Calculated properties

With Meep, on r2SCAN, we obtain for TaCuSi (No. 189) a photomask dense-line image contrast of 96.1 % and a two-pitch best-focus delta of the mask of 5.4 nm.
Calculations on ordered CuGa0.5Al0.5Se2 (No. 39) (+3.6% biaxial strain in the (001) plane, other dimensions held) with HSE06 hybrid DFT yield a theoretical Eg of 0.65 eV. When unstrained CuGa0.5Al0.5Se2 (alloy) is measured, the band gap is 2.21 eV (single crystal, 10 K, from A exciton series, wavelength-modulated reflectivity).
Calculations on Cm4Zr3TiO14 (No. 166) with r2SCAN meta-GGA yield a per-atom curium 6d orbital population (occupied states) of 1.1, a centre of the filled Cm 6d band with respect to the valence band maximum of -3.58 eV, a per-atom curium 5f orbital population (occupied states) of 7.1, a centre of the filled Cm 5f band with respect to the valence band maximum of -1.25 eV, an occupation n_4d per Zr atom of 1.7 and a normalized first moment of the occupied Zr 4d projected density of states about the VBM of -3.96 eV.
With r2SCAN meta-GGA, we obtain for LaWGe3 (No. 194) an imaginary part of the dielectric constant due to interband transitions at 3 eV of 23 and an imaginary part of the dielectric constant due to interband transitions at 5 eV of 12.
With r2SCAN meta-GGA, we obtain for LuBiO4 (No. 141) an atomic volume of 15.0 Å3/atom.
With r2SCAN meta-GGA, we obtain for HfV4Ru5 (No. 123) a modulus of elasticity in shear of 86.5 GPa, a Young's modulus E of 231 GPa, a ν of 0.34, a crystallographic density Dx of 10.4 g/cm^3, a bulk modulus of 237 GPa and a universal anisotropy index (5G_V/GR + KV/KR − 6) of 0.20.
Calculations on LaMgGa (No. 189) with r2SCAN meta-GGA yield a ⟨V_Bader⟩(La) of 26.0 Å³, a ⟨V_Bader⟩(Mg) of 9.9 Å³ and a ⟨V_Bader⟩(Ga) of 40.9 Å³.
Calculations on Ni on Ca's site in Ca4NiO6 (R-3c) (site 6a at 0 0 0.25) with r2SCAN with HSE06 band edges (remark: further charges may be stable) yield a (+1/+2) level relative to the valence band maximum of 0.85 eV and a (+1/+2) level's depth below the conduction band minimum of 2.19 eV.
With HSE06 hybrid DFT, we obtain for ZrH2Cl6 (No. 15) a theoretical Eg (direct) of 4.81 eV and a theoretical SOC-corrected band gap of 4.68 eV.
Calculations on K2Sb4O11 (No. 12) with r2SCAN meta-GGA yield a mean Bader charge on potassium atoms of 0.91 e, a mean Bader charge on antimony atoms of 3.08 e and a mean Bader charge on oxygen atoms of -1.28 e.
With r2SCAN meta-GGA, we obtain for Sc3RhO (No. 140) a ⟨V_Bader⟩(Sc) of 11.5 Å³, a ⟨V_Bader⟩(Rh) of 34.3 Å³ and a ⟨V_Bader⟩(O) of 11.8 Å³.
Calculations on the (0 1 0) facet of NbS4 (No. 15) (S termination above 2 S, from the bulk band edges) with HSE06 hybrid DFT yield a CBM depth below vacuum of 3.32 eV.
With r2SCAN meta-GGA, we obtain for Zr2V4Ga3C3 (No. 15) a Fermi-level density of states of 0.46 per eV per atom.
With r2SCAN meta-GGA, we obtain for Sc2MnGa8 (No. 123) a second-order elastic constant C11 of 157 GPa, a second-order elastic constant C12 of 28.4 GPa, a second-order elastic constant C13 of 57.8 GPa, a second-order elastic constant C33 of 142 GPa, a second-order elastic constant C44 of 46.9 GPa and a second-order elastic constant C66 of 45.1 GPa.
Calculations on the neutral O vacancy (V_O) in Tl3AsO4 (No. 173) with r2SCAN+rVV10 yield a ΔM_tot per vacancy of 0.00 μB.
With r2SCAN meta-GGA, we obtain for ZrTaSn (No. 139) a modulus of elasticity in shear of 46.5 GPa, a Young's modulus E of 125 GPa, a ν of 0.35, a crystallographic density Dx of 10.2 g/cm^3, a bulk modulus of 138 GPa and a universal anisotropy index (5G_V/GR + KV/KR − 6) of 6.3.
With HSE06 hybrid DFT, we obtain for the (1 1 1) facet of K2Pt (No. 225) (8.6 Å film) a surface ionization potential (IP) of 3.44 eV.
Calculations on Ba4SrSn3O12 (Im-3m) with r2SCAN meta-GGA yield an atomic volume of 15.6 Å3/atom.
Calculations on SiB5CP5 (No. 156) with r2SCAN+rVV10 yield a theoretical Eg (direct) of 2.63 eV.
Calculations on AgMnIrCl6 (No. 163) with r2SCAN+U yield an in-plane (ab) hole effective mass of 5.7 m0 and a hole effective mass along [001] of 2.8 m0.
With r2SCAN with HSE06 band edges, we obtain for the H interstitial (H_i) in Ca2Al2Sn2O9 (No. 60) (remark: further charges may be stable) a (−1/+1) level relative to the valence band maximum of 4.62 eV and a (−1/+1) level's depth below the conduction band minimum of 0.21 eV.
With r2SCAN meta-GGA, we obtain for the (1 1 0) facet of In3SeS3 (No. 217) (half a layer of In2Se2S2 termination above In3SeS3) an In surface-atom displacement along the outward normal, referenced to the slab center of -0.32 angstrom, a Se surface-atom displacement along the outward normal, referenced to the slab center of 0.32 angstrom and a S surface-atom displacement along the outward normal, referenced to the slab center of 0.25 angstrom.
Calculations on CsNa3TiO4 (P-1) with r2SCAN meta-GGA yield an energy above the convex hull of 0.0 meV atom⁻¹, an atomization energy per atom of 4.51 eV per atom and a crystallographic density Dx of 3.50 g/cm^3.
Calculations on C6H8FeKN3O10 (No. 13) with r2SCAN+U+rVV10 yield a CB effective mass mn* within the layers of 4.2 m0, an n-type DOS effective mass of 3.2 m0, a Nc at 300 K of 1.4e+20 per cm³, a ΔE to next CB (same spin) of 0.10 eV, a valence-band density-of-states effective mass of 18 m0 and a Nv at 300 K of 2e+21 per cm³.
With r2SCAN meta-GGA, we obtain for ErHP4O12 (No. 14) an occupation n_5d per Er atom of 1.1, a normalized first moment of the occupied Er 5d projected density of states about the VBM of -3.42 eV, an occupation n_1s per H atom of 0.4, a normalized first moment of the occupied H 1s projected density of states about the VBM of -7.27 eV, an occupation n_3p per P atom of 1.1 and a normalized first moment of the occupied P 3p projected density of states about the VBM of -5.68 eV.
Calculations on rutile MoO2 with DFT (PBEsol) yield an atomic volume of 11.2 Å3/atom. When MoO2 (P42/mnm) is measured, the volume is 11.02 Å³/atom (diffraction).
With r2SCAN meta-GGA, we obtain for Sc5Mg2Pt2Ag (P4/mbm) a DOS(EF) (with SOC) of 0.61 per eV per atom.
With r2SCAN meta-GGA, we obtain for pseudobrookite-type MgTi2O5 a vibrational free energy at 50 K of 74 meV atom⁻¹, a vibrational free energy at 100 K of 74 meV atom⁻¹, a vibrational free energy at 200 K of 67 meV atom⁻¹, a vibrational free energy at 298 K of 54 meV atom⁻¹, a vibrational free energy at 600 K of -20 meV atom⁻¹ and a vibrational free energy at 1000 K of -173 meV atom⁻¹.
Calculations on Cs2Pb3S4 (No. 15) with r2SCAN+rVV10 yield a ⟨V_Bader⟩(Cs) of 39.3 Å³, a ⟨V_Bader⟩(Pb) of 27.6 Å³ and a ⟨V_Bader⟩(S) of 34.2 Å³.
Calculations on MgCd2S2Se (No. 119) with PET-OMAD-S (machine-learned potential) yield a polycrystalline shear modulus in the Voigt-Reuss-Hill approximation of 15.91 GPa, an aggregate Young's modulus Y (VRH) of 43.56 GPa, an elastic stiffness constant C11 of 82.96 GPa, an elastic stiffness constant C12 of 36.09 GPa, an elastic stiffness constant C13 of 49.28 GPa and an elastic stiffness constant C33 of 64.11 GPa.
With r2SCAN and HSE06, we obtain for Ag3MgF7 (No. 12) an electronic dielectric constant of 3.21, an optical index n of 1.79, a birefringence magnitude of 0.210, a normal-incidence reflectance below the band gap of 0.080, an electronic dipole polarizability of 14.9 Å³ per formula unit and a highest infrared-active longitudinal optical mode frequency of 532 1/cm.
Calculations on Ca2MnTaO6 (No. 14) with r2SCAN+U yield a TN of 19 K, a mean-field ordering temperature of 29 K, a Curie-Weiss temperature θCW of -0.77 K, an energy width of the spin-wave spectrum of 6.1 meV and a maximum spin-wave velocity of 2.2 km/s.